Computed values

Experiment gives MgF2 (P42/mnm) a highest zone-centre phonon of 515 cm⁻¹ (polarized Raman scattering at room temperature). At the r²SCAN level, rutile MgF2 in P42/mnm shows a dω/dP of the highest-frequency Γ-point mode of 7.23 cm⁻¹ per GPa, a Grüneisen parameter γ of the highest Γ-point mode of 1.46, a dω/dP of the highest-frequency Raman mode of 7.23 cm⁻¹ per GPa, a min. mode Gruneisen parameter at Γ (wavenumbers over 50 cm⁻¹) of -5.91, a bulk modulus K under hydrostatic loading of 105 GPa and a maximum zone-center phonon frequency without the nonanalytic correction of 517 cm^-1.

At the an optimally tuned hybrid with spin-orbit coupling level, rhombohedral HgSrO2 in R-3m shows a calculated electronic band gap of 4.86 eV.

At the r²SCAN level, tetragonal ZnP2H4 in I-42d shows a calculated electronic band gap of 3.73 eV.

According to GGA-PBE, tetragonal Zn2SSe in P-4m2 has a calculated electronic band gap of 1.69 eV.

At the r²SCAN+U level, Ba2NiSbO6 in Fm-3m shows an average volume per atom of 13.3 Å^3/atom.

Experimentally, TlF (Pbcm) has a density of 8.36 g/cm³ (orthorhombic) and a cohesive energy of 582 kJ/mol (heats of formation). At the r²SCAN level, orthorhombic TlF in Pbcm shows a mass per unit volume of 8.47 g/cm³, an energy relative to competing phases of -223 meV atom⁻¹ and a cohesive energy of 3.36 eV/atom.

According to r²SCAN, tetragonal PdLiSi in P4/nmm has a magnetization M of 0.00 Bohr magnetons per atom.

When RbCl (NaCl type, Fm-3m) is measured, the band gap is 8.2 eV. According to GW (G0W0@PBE), CsCl-type RbCl has a calculated E_g (direct) of 7.920 eV.

At the r²SCAN level, orthorhombic SnBa2 in Pnma shows a mass per unit volume of 4.90 g/cm³, an energy relative to competing phases of -64 meV atom⁻¹ and a cohesive energy of 3.21 eV/atom.

At the r²SCAN level, rock-salt SnAs in Fm-3m shows a ΔH_f of -0.05 eV/atom.

At the PBE force theorem level, rhombohedral Ni3MnCa2 in R-3m (transition: Curie) shows a Weiss constant θ from force-theorem J_ij of 337 K, a spin-wave bandwidth (magnetic force theorem) of 51 meV and a force-theorem spin wave stiffness coefficient of 267 meV Å².

According to GGA-PBE, orthorhombic Ta2NiS5 in Cmcm has a magnetization M of 0.00 Bohr magnetons per atom.